| Crystal | Space group | Case | Functional | Result | measured |
|---|---|---|---|---|---|
| Sc2Zn3Ga | Fmmm | - | DFT (r2SCAN) | net magnetic moment μ 0.09 μB/atom | - |
| tetragonal Y3Rh2Ga | P4/mmm | - | DFT (r2SCAN) | CIELAB lightness 74; CIE 1976 a* coordinate 3; b* coordinate in CIELAB colour space 2; C* (CIELAB color) 4 | - |
| triclinic K2CdSb(SH)S3 | P-1 | - | r²SCAN+rVV10 | volume per atom 25.5 Å³/atom | - |
| monoclinic AgAlSeS | Cc | antisite selenium on the sulfur sublattice, defect formation energy minimized over growth conditions | r²SCAN with HSE06 band edges | defect formation energy at the valence band maximum (q = 0) 0.01 eV | - |
| monoclinic KMnF4·H2O | C2/c | - | r²SCAN+U | N_v at room temperature 1.3e+21 cm^-3; energy offset ΔE to the next same-spin valence band 0.00 eV; absolute energy difference between the majority- and minority-spin VBMs 0.33 eV | - |
| monoclinic RbAuPSe2S | C2/m | - | r²SCAN+rVV10 | E above hull 1 meV atom⁻¹; crystal binding energy relative to isolated atoms 3.39 eV/atom; crystal density 5.17 g/cm³; formation energy with SOC -0.604 eV/atom | - |
| tetragonal CeRhIn5 | P4/mmm | - | DFT (r2SCAN) | Ce spin moment 0.96 Bohr magnetons | ordered moment 0.54 μB (for Ce, at 1.5 K, by neutron diffraction, on a single crystal) |
| trigonal CsSb(PO4)2 | P-3 | electron carriers | HSE06 with spin–orbit coupling | S at carrier concentration 1e+18 cm⁻³ and T = 300 K -501 μV/K; S at carrier concentration 1e+19 cm⁻³ and T = 300 K -306 μV/K; S at carrier concentration 1e+20 cm⁻³ and T = 300 K -133 μV/K; S at carrier concentration 1e+21 cm⁻³ and T = 300 K -26 μV/K | - |
| ordered zinc-blende SiGe | - | He(i) migration, neutral | DFT (r2SCAN) | migration barrier for 3D diffusion 0.72 eV | - |
| Sc4CoNi2 | I4/mmm | - | revTPSS | volume per atom 16.6 Å³/atom | - |
| trigonal Ni2WO6 | P-3 | - | r²SCAN+U | maximum local moment m_max 1.70 Bohr magnetons; μ_0M_s 0.00 T; energy advantage of parallel spin alignment over the best alternative arrangement -12 meV per magnetic atom | - |
| orthorhombic MgCd3SeTe3 | Pmm2 | +1% uniaxial deformation along [010] | DFT (r2SCAN) | longest Cd–neighbour distance in the first coordination sphere 2.834 Å; ⟨ε_⊥⟩ -0.362 % | - |